DFT results

DFT-r2SCAN run on MoIr2 in Pnma, #62 finished: elastic shear modulus = 200 GPa, E = 503 GPa
r²SCAN+U run on cubic BaFeO3 in Pm-3m, #221 finished: elastic shear modulus = 94.8 GPa, E = 235 GPa, Poisson coefficient = 0.24, D_calc = 6.44 g/cm3, modulus of hydrostatic compression = 149 GPa, universal elastic anisotropy index = 0.26; vs observed: bulk modulus 120 GPa (powder X-ray diffraction in a diamond-anvil cell to 50 GPa); BaFeO3 (perovskite type): density 6.303 g/cm³ (X-ray cell volume)
DFT-r2SCAN run on LaCuW2O8 in P-1, #2 finished: elastic shear modulus = 38.4 GPa, E = 101 GPa, Poisson coefficient = 0.32, D_calc = 7.10 g/cm3, modulus of hydrostatic compression = 85.0 GPa, universal elastic anisotropy index = 0.86
DFT-r2SCAN run on Ni5SnAs2 in Immm finished: elastic shear modulus = 56.3 GPa, E = 151 GPa, Poisson coefficient = 0.34, D_calc = 8.70 g/cm3, modulus of hydrostatic compression = 162 GPa, universal elastic anisotropy index = 0.16
DFT-r2SCAN run on L12 TaIr3 in Pm-3m, #221 finished: elastic shear modulus = 230 GPa, E = 566 GPa
DFT-r2SCAN run on Zr3TaN4 in R-3m finished: elastic shear modulus = 159 GPa, E = 402 GPa
DFT-r2SCAN run on samarium trihydride in P-3c1, #165 finished: elastic shear modulus = 52.7 GPa, E = 129 GPa, Poisson coefficient = 0.22, D_calc = 6.08 g/cm3, modulus of hydrostatic compression = 76.4 GPa, universal elastic anisotropy index = 0.69; vs observed: SmH3 (hcp): bulk modulus 70 GPa (pressure derivative fixed at 4, X-ray compression); SmH3 (hexagonal, P-3c1): density 6.06 g/cm³
r²SCAN+rVV10 run on K2AuP in Cmcm finished: elastic shear modulus = 13 GPa, E = 34 GPa
DFT-r2SCAN run on Pd4Pt4Sn in I4/mmm, #139 finished: elastic shear modulus = 55.0 GPa, E = 152 GPa, Poisson coefficient = 0.38, D_calc = 15.8 g/cm3, modulus of hydrostatic compression = 215 GPa, universal elastic anisotropy index = 0.90
r²SCAN+U run on Ca3CoIrO6 in C2/c, #15 finished: elastic shear modulus = 50.4 GPa, E = 134 GPa, Poisson coefficient = 0.33, D_calc = 5.86 g/cm3, modulus of hydrostatic compression = 127 GPa, universal elastic anisotropy index = 0.69
DFT-r2SCAN run on MnRhS4 in P21/c finished: elastic shear modulus = 126 GPa, E = 300 GPa, Poisson coefficient = 0.19, D_calc = 5.57 g/cm3, modulus of hydrostatic compression = 162 GPa, universal elastic anisotropy index = 0.32
DFT-r2SCAN run on AcNi5Si3 in Cmcm, #63 finished: elastic shear modulus = 72 GPa, E = 186 GPa
r²SCAN+rVV10 run on ZnV2Si21O48 in C2, #5 finished: elastic shear modulus = 36 GPa, E = 83 GPa
DFT-r2SCAN run on Zn3GaRhO6 in R3m, #160 finished: elastic shear modulus = 56.0 GPa, E = 152 GPa, Poisson coefficient = 0.36, D_calc = 6.27 g/cm3, modulus of hydrostatic compression = 184 GPa, universal elastic anisotropy index = 0.31
DFT-r2SCAN run on Ca2In3Sn4 in C2/m, #12 finished: elastic shear modulus = 18.7 GPa, E = 48.6 GPa, Poisson coefficient = 0.30, D_calc = 6.14 g/cm3, modulus of hydrostatic compression = 40.2 GPa, universal elastic anisotropy index = 0.40
DFT-r2SCAN run on RbSn2(PO4)3 in R-3 finished: elastic shear modulus = 54.1 GPa, E = 125 GPa, Poisson coefficient = 0.16, D_calc = 4.18 g/cm3, modulus of hydrostatic compression = 57.7 GPa, universal elastic anisotropy index = 0.50; vs observed: density 4.187 g/cm³ (NASICON type, single crystal, 298 K, X-ray density, single-crystal X-ray diffraction)
DFT-r2SCAN run on GeIrS in P2_1/c, #14 finished: elastic shear modulus = 98.0 GPa, E = 243 GPa, Poisson coefficient = 0.24, D_calc = 9.85 g/cm3, modulus of hydrostatic compression = 155 GPa, universal elastic anisotropy index = 0.36
r²SCAN+rVV10 run on Ga3AsTe3 in Pmn2_1, #31 finished: elastic shear modulus = 25.6 GPa, E = 63.5 GPa, Poisson coefficient = 0.24, D_calc = 5.56 g/cm3, modulus of hydrostatic compression = 40.5 GPa, universal elastic anisotropy index = 0.85
DFT-r2SCAN run on Zr6CoPd in I4/mmm, #139 finished: elastic shear modulus = 47.5 GPa, E = 124 GPa, Poisson coefficient = 0.31, D_calc = 7.26 g/cm3, modulus of hydrostatic compression = 109 GPa, universal elastic anisotropy index = 0.73
DFT-r2SCAN run on Zr3MnAl3Ge2 in P-62m, #189 finished: elastic shear modulus = 81.2 GPa, E = 200 GPa, Poisson coefficient = 0.23, D_calc = 5.96 g/cm3, modulus of hydrostatic compression = 123 GPa, universal elastic anisotropy index = 0.31
DFT-r2SCAN run on Ti2VSbN in Cmcm, #63 finished: elastic shear modulus = 73.6 GPa, E = 188 GPa, Poisson coefficient = 0.28, D_calc = 6.44 g/cm3, modulus of hydrostatic compression = 141 GPa, universal elastic anisotropy index = 0.37
DFT-r2SCAN run on Sc5PS5 in C2/m finished: elastic shear modulus = 61.4 GPa, E = 150 GPa, Poisson coefficient = 0.22, D_calc = 3.25 g/cm3, modulus of hydrostatic compression = 88.8 GPa, universal elastic anisotropy index = 0.41
DFT-r2SCAN run on ZrCo4P2 in P4_2/mnm, #136 finished: elastic shear modulus = 109 GPa, E = 277 GPa, Poisson coefficient = 0.27, D_calc = 7.70 g/cm3, modulus of hydrostatic compression = 202 GPa, universal elastic anisotropy index = 0.29
r²SCAN+rVV10 run on LaPdTe in P-6m2 finished: elastic shear modulus = 38.6 GPa, E = 101 GPa, Poisson coefficient = 0.31, D_calc = 8.20 g/cm3, modulus of hydrostatic compression = 82.7 GPa, universal elastic anisotropy index = 0.32